Crystal, Space group, System, Theory, Volume [Å³/atom], experiment
Ga₅Rh₆Fe, Cmmm, -, r²SCAN, 13.5, -
LuYCo2C2, Pmmm, -, r²SCAN, 14.8, -
RbLaSiC₄N₈, I-4, -, r²SCAN, 16.6, -
HfZr2TiN4, C2, -, GGA-PBEsol, 11.1, -
Sr₂OIBr, Ima2, -, r²SCAN, 30.2, -
TbNaS₂, R-3m, -, r²SCAN, 22.8, -
AgMo, Amm2, -, PET-OMat-S (machine-learned potential), 17.0, -
Cu₃NaS₂, R-3m, -, PET-OMat-S (machine-learned potential), 16.8, -
CdNa₃Rb₃Br₈, R-3m, -, r2SCAN+rVV10, 33.3, -
SrCaIr3Rh, R-3m, R-3m order with 25% unlike pairs, r²SCAN, 18.4, -
Sr2ScRh4Sb3, P-4m2, -, r²SCAN, 21.7, -
BiSnSe, P3m1, -, rVV10, 31.9, -
Y₂La₃Mg, P4/mmm, -0.75% uniaxial deformation along [110], MACE-MPA-0 (machine-learned potential), 33.8, -
brannerite-type CdV2O6, C2/m, -, r²SCAN, 11.9, volume = 12.01 Å³/atom (diffraction)
Nb₄AgRbP₂S₂₀, P1, -, r2SCAN+rVV10, 22.8, -
Sn₃WP₆O₂₄, R3, -, r²SCAN, 13.8, -